First-principles data

r2SCAN+rVV10 predicts that monoclinic TaS5 (P2_1/m, no. 11) (remark: has imaginary modes; without LO-TO splitting) has a highest-frequency Γ mode without LO–TO splitting of 531 1/cm. r2SCAN gives cubic PbAgRb2F6 (Fm-3m, no. 225) a shortest Ag–F distance of 2.27 Å, a shortest Pb–F distance of 2.29 Å and a shortest Rb–F distance of 3.22 Å. Experiment gives unstrained ZnS (2H, P63mc) a band gap of 3.91 eV (2 K, gap at Gamma). HSE06 predicts that 2H-ZnS (biaxial ε_∥ = +2%, (10-10) plane) has a calculated bandgap of 3.04 eV. In the lab, AgI (P6mm) shows a volume of 34.45 Å³/atom (diffraction). optB86b-vdW gives tetragonal AgI (P4/nmm) an average volume per atom of 30.9 Å³ per atom.